DFT results

compound  symmetry  case  theory  remark  me* [m₀]  observed
half-Heusler TiCoSb  F-43m  +2.4% (001) biaxial strain  GLLB-SC  doubtful  1.42  -
BeZnS2  P3m1  -  GGA-PBE  doubtful  0.25  -
half-Heusler ZrNiSn  F-43m  -  GGA-PBEsol  -  0.52  ZrNiSn (F-43m): electron mass 2.9 mₑ (a density-of-states mass, with all three valleys, at 17 K, by angle-resolved photoemission, on a single crystal doped with antimony)
CsKH2F4  I422  -  r²SCAN  -  0.54  -
geikielite (MgTiO3)  -  -  LDA  doubtful  3.31  -
GaGeP  Pmn21  -  r²SCAN  -  0.25  -
GeSi3  R3m  -  GGA-PBEsol  -  0.27  -
K2TlBi3S6  C2/m  -  r²SCAN  -  0.28  -
ScAl2N3  I-4m2  -  GGA-PBE  -  0.47  -
Y3In3AlGaN8  Cm  -  r2SCAN+rVV10  -  0.20  -
pyrite-type ZnO2  -  -  r²SCAN  -  1.95  -
Li4H3Cl  Pm-3m  -  GGA-PBEsol  -  0.53  -
KBiS2  R-3m  -  LDA  -  0.22  -
Sr2GaNbO6  I4/mmm  -  r2SCAN+rVV10  -  1.45  -
chalcopyrite AgGaTe2  -  -  GGA-PBEsol  doubtful: the gap is so narrow that the bands may be inverted  0.03  -
SrCdGe2O6  R3  -  r²SCAN  -  0.29  -
NaI  Fm-3m  -  revTPSS  -  0.28  -
half-Heusler TiNiSi  -  -1.2% strain applied along the [001] axis  TASK  doubtful  0.89  -
HfSiC2  R3m  -  r²SCAN  doubtful  0.69  -
Al3P2Sb  I-4m2  +1.6% (001) biaxial strain  PBE+D3  doubtful  0.37  -
NaSbF6  Fm-3m  at 6 GPa  LDA  -  0.80  -
delafossite AgInO2  -  +1% (0001) biaxial strain  SCAN  -  0.32  -
CaZn2As2  P-3m1  -  GGA-PBE  -  0.19  -
ScAlN2  P4/mmm  uniaxial strain ∥ [110]: -1.5%, transverse dimensions constant  GGA-PBEsol  -  0.19  -